Calculated properties

1. Rb₂CaHfO₄ (No. 13): an estimate of Ce³⁺'s light (r²SCAN+U ΔSCF and a learned potential's force constants, scaled to measurement) predicted energy of the 5d–4f luminescence of Ce³⁺ 1.92 eV